Simulation summary

We ran DFT-r2SCAN on Ga1 Sr1 (Cmcm) and found that its reflectance trough wavelength is 410 nm and its reflectance at the dip is 34 %.
When GeSe2 (I-42d) is calculated with AMSET without the carriers' screening of phonons (r2SCAN's bands fitted to HSE06's, with spin-orbit coupling), the μn at 300 K from AMSET is 27 cm² V⁻¹ s⁻¹, the maximum n-type power factor at 300 K (AMSET) is 6.0 μW/(cm K²), the S (AMSET, ne = 10¹⁹ cm⁻³, T = 300 K) is -324 μV K⁻¹, the maximum n-type thermoelectric figure of merit at 300 K for an assumed κL is 0.16, the electron drift mobility along the second-best axis at T = 300 K from AMSET is 22 cm² V⁻¹ s⁻¹ and the inverse electron lifetime due to polar phonons in the impurity-free crystal at 300 K is 75.7 per ps. As measured, GeSe2 (amorphous) has an electron mobility of 0.14 cm²/(V s) (298 K, drift mobility, at 10^3 V/cm, dispersive transport, time-of-flight).
When a defect pair of a hafnium vacancy and fluorine on the oxygen site in polar orthorhombic HfO2 (Pca2_1) is calculated with DFT-HSE06 (remark: F_O–v_Hf(-5) may not be converged; F_O–v_Hf can rearrange into a lower defect), the transition level ε(-3/-5) measured from the VBM is 6.07 eV and the transition level ε(-3/-5) measured down from the CBM is 0.02 eV.
When electron carriers in Cd1 O6 Pb2 U1 (P2_1/c) is calculated with HSE06 with spin–orbit coupling (remark: The electrons are so heavy that they may hop rather than move in bands, which the calculation assumes), the S at carrier concentration 1e+18 cm⁻³ and T = 600 K is -805 μV K⁻¹, the S at carrier concentration 1e+19 cm⁻³ and T = 600 K is -606 μV K⁻¹, the S at carrier concentration 1e+20 cm⁻³ and T = 600 K is -408 μV K⁻¹ and the S at carrier concentration 1e+21 cm⁻³ and T = 600 K is -208 μV K⁻¹.
We ran HSE06 with spin–orbit coupling on laitakarite (Bi4Se3) (R-3m) and found that its Seebeck coefficient along a at zero doping and T = 300 K is -35 μV K⁻¹, its Seebeck coefficient along a at zero doping and T = 600 K is -59 μV K⁻¹, its Seebeck coefficient along a at zero doping and T = 900 K is -61 μV K⁻¹, its Sc (undoped, 300 K) is -68 μV K⁻¹, its Sc (undoped, 600 K) is -118 μV K⁻¹ and its Sc (undoped, 900 K) is -132 μV K⁻¹.
We ran r2SCAN with spin–orbit coupling on electron carriers in Bi1 Ir1 Zr1 (F-43m) (remark: The undoped crystal's own electrons and holes change the coefficient by 10 μV/K or more up to 10¹⁸ per cm³ at 600 K and up to 10¹⁹ at 900 K, and the second set's often at heavier doping and lower temperature too. Those values hang on the gap, and on giving electrons and holes the same relaxation time. HSE06 gives these bands a gap of 0.77 eV) and found that its maximum PF/τ at 900 K with a Seebeck coefficient of at least 100 μV/K in magnitude is 6.0 ×10¹⁰ W/(m K² s).
We ran r2SCAN+rVV10 and r2SCAN on BaSrMgP2 (Cmc21) and found that its C44 is 23.6 GPa, its C55 is 34.7 GPa and its C66 is 27.9 GPa.
When Na on Ca's site next to Y on Ca's site in CaF2 (Fm-3m) is calculated with DFT-HSE06 (remark: the host may rearrange around Na_Ca–Y_Ca(-2)), the metastable transition level ε(-1/-2) measured from the VBM is 9.10 eV and the metastable transition level ε(-1/-2) measured down from the CBM is 0.35 eV.
When Ba3 Lu4 O9 (R3) is calculated with DFT-r2SCAN, the volume is 16.3 Å3/atom. As measured, it has a volume of 16.24 Å³/atom (diffraction).
When Ca2MgMoO6 (P21/c) (at 600 K) is calculated with DFT-r2SCAN, the median mean free path of heat-carrying phonons is 14 nm, the v_median of heat-carrying phonons is 3.8 km/s and the τ_median of heat-conducting phonons is 3.1 ps.
We ran DFT-r2SCAN on CuMoO2 (R-3m) and found that its volume is 10.7 Å3/atom.
When Ge6 Rh6 Y4 Zr1 (Im-3m) is calculated with DFT-r2SCAN, the maximum atomic magnetic moment μ_max is 0.56 μ_B, the Js is 0.07 T, the abs(P(EF)) is 15 % and the magnetic energy difference ΔE = E_other − EFM (lowest-energy other order) is 22.3 meV per magnetic atom.
When cubic YOF (F-43m) (absolute temperature 600 K) is calculated with DFT-r2SCAN, the frequency at which the normalised accumulated lattice thermal conductivity reaches 50% is 111 cm^-1 and the frequency at which the normalised accumulated lattice thermal conductivity reaches 90% is 322 cm^-1.
When Ca2 La1 O6 Ru1 (P-1) is calculated with DFT-r2SCAN, the highest spin moment in any atom-centred sphere is 1.60 μ_B.
We ran r2SCAN+rVV10 on a cubic ZrN(100)/orthorhombic V3B4(001) stack, fit 3 and found that its work of separation W_sep is 2.60 J m-2, its minimum distance across the interface d_min is 2.16 Å and its contact potential is -2.00 eV.
We ran r2SCAN+rVV10 on Ba1 Cs2 Pb2 S4 (C2/m) and found that its hole eff. mass (b direction) is 0.71 m₀, its valence-band hole effective mass at an angle of 12° to a is 1.3 m₀ and its mh* (12° from c*) is 7.2 m₀.
When Ge2 P4 Sr3 (P2_1/c) is calculated with r2SCAN+rVV10, the mean atoms-in-molecules (AIM) charge on Sr is 1.45 e, the mean atoms-in-molecules (AIM) charge on Ge is 0.52 e and the mean atoms-in-molecules (AIM) charge on P is -1.35 e.
We ran r2SCAN+rVV10 on CH8BeF4LiNO (P2_1/c) and found that its energy above the convex hull is 34 meV/atom, its cohesive energy of the solid is 4.08 eV atom⁻¹ and its density is 1.68 g/cc.
We ran r2SCAN with HSE06 band edges on C on O's site in Ge(SeO3)2 (P21/c) (site 4e at 0.28 0.16 0.98) and found that its unpaired electron number in the q = -2 state is 0.00.
We ran DFT-r2SCAN on F8 Si1 Zn2 (C2/m) (absolute temperature 300 K) and found that its phononic part of the thermal conductivity for heat flow along the crystallographic a axis is 3.0 W/(m·K), its b-axis lattice thermal conductivity is 5.2 W/(m·K) and its LTC along the c-axis is 3.8 W/(m·K).
When NaBa2AlO4 (P213) is calculated with DFT-r2SCAN, the computed E_gap is 3.46 eV.
When Ag7 N1 O11 (Fmm2) is calculated with DFT-r2SCAN, the colour parameter L* is 70, the CIE a* is -7, the b* value is -1 and the chroma in the CIE L*a*b* colour space is 8.
We ran r2SCAN shifted to the HSE06 gap on Ba1 La2 Mn1 S5 (I4/mcm) and found that its computed onset energy in excess of the band gap Eg is 0.21 eV, its direct-transition absorption onset at α = 10 × 10⁴ cm⁻¹ is 3.14 eV, its α_dir(589 nm) is 0.00 per μm and its ideal solar cell efficiency η (thickness L = 0.5 μm, direct absorption) is 12.2 %.
We ran DFT-r2SCAN on Zr2TiNi3PdAs4 (Pm) and found that its formation enthalpy is -0.82 eV atom⁻¹.
We ran r2SCAN+U on Al2 Ni2 O5 (C2/m) and found that its volume is 9.3 Å3/atom.
When Ag2Te (P212121) is calculated with r2SCAN with spin–orbit coupling (remark: The undoped crystal's own electrons and holes change the coefficient by 10 μV/K or more up to 10²⁰ per cm³ at 300 K, up to 10²⁰ at 600 K and up to 10²⁰ at 900 K, and the second set's often at heavier doping and lower temperature too. Those values, of which some even have their sign reversed, hang on the overlap, and on giving electrons and holes the same relaxation time. r2SCAN can close a real gap. HSE06 gives these bands no gap), the Sc (undoped, 300 K) is 9 μV K⁻¹, the Sc (undoped, 600 K) is 13 μV K⁻¹ and the Sc (undoped, 900 K) is 17 μV K⁻¹.
When Al1 Ge1 P1 (P3m1) is calculated with DFT-HSE06, the volume is 21.4 Å3/atom.
When Ag2 Br2 Cl2 Hg1 (C2) (+2.25% shear, axes [001] and [010]) is calculated with DFT-r2SCAN, the wavenumber of the lowest-lying optical phonon at the Brillouin zone centre (negative if imaginary) is 15.11 cm^-1, the orientationally averaged electronic relative permittivity εr,∞ is 3.892 and the isotropically averaged refractive index n(λ → ∞) is 1.973.
We ran DFT-r2SCAN on Y3Co3Ga8 (Immm) and found that its Y 4d PDOS at EF (states/eV/Y atom) is 0.35, its Co 3d PDOS at EF (states/eV/Co atom) is 0.61, its Ga 4s PDOS at EF (states/eV/Ga atom) is 0.017 and its Ga 4p PDOS at EF (states/eV/Ga atom) is 0.14.
We ran r2SCAN+U and HSE06 on Hf1 O6 Sc2 V1 (R3) and found that its C11 is 303 GPa, its C12 is 155 GPa, its C13 is 122 GPa, its C33 is 252 GPa, its C44 is 87.0 GPa and its C14 is 0.9 GPa.
When Cu2 Hg1 S4 Sn1 (I-42m) is calculated with MACE-MPA-0 (machine-learned potential), the wavenumber of the lowest-lying optical phonon at the Brillouin zone centre (negative if imaginary) is 45.84 cm^-1.
We ran DFT-r2SCAN on Bi1 Cu1 La2 S5 (Pnma) and found that its rms displacement of La along the a axis at 298 K is 0.102 Å, its rms vibrational amplitude of La in the b direction at 298 K is 0.075 Å, its √⟨u_c²⟩ of La at 298 K is 0.093 Å, its rms displacement of Bi along the a axis at 298 K is 0.098 Å, its rms vibrational amplitude of Bi in the b direction at 298 K is 0.092 Å and its √⟨u_c²⟩ of Bi at 298 K is 0.103 Å.